Within DFT-r2SCAN, MgRh$_3$Si$_7$ [R$\bar{3}$c] is found to have a C11 of 260 GPa, a C12 of 111 GPa, a C13 of 105 GPa, a C33 of 278 GPa, a C44 of 68.0 GPa and a C14 of -4.9 GPa.
Within DFT-r2SCAN, WMn2B [Cmcm] is found to have a principal component of the electric field gradient at the boron site of 0.16 ×10²¹ V/m², an asymmetry parameter of the electric field gradient at B of 0.35, a magnitude of the B quadrupole coupling constant of 0.161 MHz and a highest-frequency B NQR line of 0.082 MHz.
A (100)-oriented surface of zinc-blende ZnSe [F$\bar{4}$3m] (outermost layer a half layer of Zn, subsurface Se, from the bulk band edges) was studied in DFT-HSE06, where its surface EA equals 3.52 eV. In experiments on ZnSe (F-43m), the surface electron affinity is 4.06 eV.
Within DFT-PBEsol, WRh$_3$Al$_4$ [Pmmm] is found to have a heat of formation of -0.74 eV atom⁻¹.
Au$_2$InSb [P$\bar{6}$m2] was studied in DFT-r2SCAN, where its average atomic basin volume of gold from Bader analysis equals 23.3 Å^3, its average atomic basin volume of indium from Bader analysis equals 20.0 Å^3 and its average atomic basin volume of antimony from Bader analysis equals 25.0 Å^3.
Sc$_2$CrZnC [P4/mmm] was studied in r²SCAN + spin-orbit coupling, where its magnetocrystalline anisotropy K equals -0.36 MJ/m³, its MCA energy equals -0.18 meV per magnetic atom and its spin contribution to the magnetization equals 0.33 T.
Within DFT-r2SCAN, Ti2FeAuCo2Al2 [P-4m2] (+1.5% biaxial strain in the (001) plane, other dimensions held) is found to have a magnetic moment of 0.17 μB/atom.
GaCmO$_3$ [Pnma] was studied in DFT-r2SCAN, where its mean Bader charge on gallium atoms equals 1.99 e, its mean net Bader charge per curium atom equals 2.13 e and its mean Bader charge on oxygen atoms equals -1.37 e.
Sc$_3$Al$_3$C$_2$O$_5$ [P6$_3$/mmc] was studied in r²SCAN + spin-orbit coupling, where its valence-band spin splitting equals 0.00 meV, its valence-band spin-splitting strength α$_v$ equals 0.00 eV Å, its magnitude of the conduction-band spin splitting equals 0.00 meV and its CB spin-splitting coefficient α equals 0.00 eV Å.
YInF6 [Fm-3m] was studied in DFT-r2SCAN, where its hull distance equals 53 meV atom⁻¹, its cohesive energy equals 5.07 eV atom⁻¹ and its crystal density equals 3.45 g/cm³.
Cs2RbHgH5 [I4/mcm] was studied in DFT-r2SCAN, where its magnitude of the Rb quadrupole coupling constant equals 6.32 MHz and its highest-frequency Rb NQR line equals 3.16 MHz.
Ba2MnS4 [Pnma] was studied in r²SCAN+rVV10, where its shortest Mn–S bond length equals 2.14 Å and its shortest Ba–S bond length equals 3.17 Å.
LiPbPO$_4$ [Pna2$_1$] was studied in DFT-r2SCAN, where its hull distance equals 0.0 meV atom⁻¹, its cohesive energy equals 5.01 eV atom⁻¹, its crystal density equals 5.57 g/cm³ and its energy of formation including the spin-orbit interaction equals -2.223 eV atom⁻¹.
Within r²SCAN+rVV10 with HSE06 band edges, the v$_{\mathrm{Cu}}$ defect in CuTiPSe$_5$ [P$\bar{1}$] (Wyckoff site 2i, x = 0.04, y = 0.35, z = 0.37) (remark: further charges may be stable) is found to have a number of unpaired electrons per defect of charge 0 of 1 and a number of unpaired electrons per defect of charge -1 of 0.00.
The O$_{\mathrm{Te}}$ defect in skutterudite Co$_2$Ge$_3$Te$_3$ [R$\bar{3}$] (18f site at (0.05, 0.6, 0.6), most favorable growth conditions for the defect) was studied in r²SCAN with HSE06 band edges (remark: further charges may be stable), where its E$_{form}$ (E$_F$ at midgap) equals 2.49 eV.
Co3NiAlGe3 [R3] was studied in DFT-r2SCAN, where its L* (CIELAB colour) equals 75, its a* coordinate in CIELAB color space equals 2, its CIELAB yellow-blue coordinate b* equals 9 and its chroma C* equals 9.
Within DFT-r2SCAN, PbTeO3 [P41] (at 300 K) is found to have a lattice thermal conductivity along the a axis of 0.70 W/m-K, a lattice thermal conductivity along [010] of 0.70 W/m-K and a c-axis lattice thermal conductivity of 0.76 W/m-K.
Ba₂CeCu₂S₅ [C2/m] was studied in r²SCAN shifted to the HSE06 gap, where its n (λ = 589 nm, E at 3° to a) equals 2.59, its refractive index at 589 nm approximately along c* equals 3.23 and its refractive index along the b axis at 589 nm equals 3.19.
Within DFT-r2SCAN, Ba3LaAu4 [Pm] is found to have a worst-axis ρ$_{0λ}$ of 30.4 ×10⁻¹⁶ Ω m².
HfTe [P4/nmm] (biaxial ε$_∥$ = +3.6%, (001) plane) was studied in LDA (VWN), where its calculated E$_{gap}$ equals 0.00 eV.
Zr2CBi [P63/mmc] was studied in DFT-r2SCAN, where its mean Bader charge on zirconium atoms equals 1.60 e, its mean Bader charge on carbon atoms equals -2.25 e and its mean Bader charge on bismuth atoms equals -0.96 e.
Hole carriers in Cs$_2$NaYCl$_6$ (cesium sodium yttrium chloride) [Fm$\bar{3}$m] was studied in HSE06 + spin-orbit coupling, where its (PF/τ)_max (300 K) equals 25 ×10¹⁰ W/(m K² s), its (PF/τ)_max (600 K) equals 38 ×10¹⁰ W/(m K² s) and its (PF/τ)_max (900 K) equals 43 ×10¹⁰ W/(m K² s).
Within r²SCAN+rVV10 with HSE06 band edges, the v$_{\mathrm{S}}$ defect in orthorhombic germanium disulfide (at (0.06, 0.37, 0.82) on the 16b Wyckoff position) is found to have a zero-phonon line energy E$_{ZPL}$ for capture of a hole by the defect with charge -1 of 2.43 eV, a Franck–Condon shift for hole capture at charge -1 of 0.61 eV, a mean phonon energy E$_{ph}$ for capture of a hole by the -1 charge state of 29 meV, a crossing-point barrier for nonradiative multiphonon hole capture by the center in charge state -1 of 1.36 eV, an emission peak energy for radiative hole capture in charge state -1 of 1.82 eV and a full width at half maximum of the emission band at 300 K for hole capture at charge -1 of 0.44 eV.
The F$_{\mathrm{Te}}$ defect in Rb$_2$Te$_3$ [Pnma] (4c position, (x, y, z) = (0.24, 0.25, 0.78)) was studied in r²SCAN+rVV10 with HSE06 band edges, where its luminescence band width at 300 K for capture of an electron by the defect with charge 0 equals 0.32 eV.
BaNp2F8 [C2/m] was studied in DFT-r2SCAN, where its shortest Np–F bond length equals 2.37 Å and its shortest Ba–F bond length equals 2.69 Å.
Li$_3$Sn$_2$Cl$_7$ [Cmc2$_1$] was studied in DFT-r2SCAN, where its n(Sn 5s) per atom summed over filled states equals 1.9, its barycentre of the filled part of the Sn 5s band referenced to the valence band edge E$_v$ equals -4.40 eV, its n(Sn 5p) per atom summed over filled states equals 1.3, its n(Cl 3p) per atom summed over filled states equals 5.6 and its barycentre of the filled part of the Cl 3p band referenced to the valence band edge E$_v$ equals -2.44 eV.
Within DFT-HSE06, CdZnIn$_4$O$_8$ [R3m] ((0001)-plane biaxial strain: +1.6%, cell clamped out of plane) is found to have a calculated E$_{gap}$ of 1.98 eV.
Nd$_3$Sb$_5$O$_{12}$ [I$\bar{4}$3m] was studied in DFT-r2SCAN, where its ε$_{inf}$ equals 4.54, its lattice contribution to the permittivity ε$_{latt}$ equals 15.0, its optical index n equals 2.13, its birefringence Δn equals 0.000, its reflectance in the transparent region below the gap equals 0.130 and its electronic part of the polarisability (α$_{el}$) equals 43.5 Å³ per formula unit.
S (sulfur) [C222$_1$] was studied in DFT (LDA), where its average volume per atom equals 21.9 Å3/atom. Experimentally, S (Fddd) has a volume of 26.15 Å³/atom (293 K, diffraction).
Within DFT-r2SCAN, matlockite-type SrClF [P4/nmm] is found to have a pressure coefficient dω/dp of the highest optical phonon of 6.0 cm-1/GPa, a Grüneisen parameter of the highest-frequency mode of 1.03, a lowest mode gamma of vibrations at 50 cm-1 or higher of 0.9 and an elastic bulk modulus of 54 GPa. As measured, SrClF (P4/nmm) has a bulk modulus of 61 GPa.
Within MACE-MPA-0 (machine-learned potential), YSi$_2$TaO$_8$ [I$\bar{4}$m2] is found to have a G$_{VRH}$ of 85.97 GPa, a Young's modulus (Voigt–Reuss–Hill average) of 224.8 GPa, a C11 of 352.9 GPa, a C12 of 68.90 GPa, a C13 of 122.8 GPa and a C33 of 438.3 GPa.
Within DFT-r2SCAN, Pt$_2$AuIn$_2$ [Immm] is found to have an average atomic basin volume of platinum from Bader analysis of 21.1 Å^3, an average atomic basin volume of gold from Bader analysis of 20.0 Å^3 and an average atomic basin volume of indium from Bader analysis of 15.8 Å^3.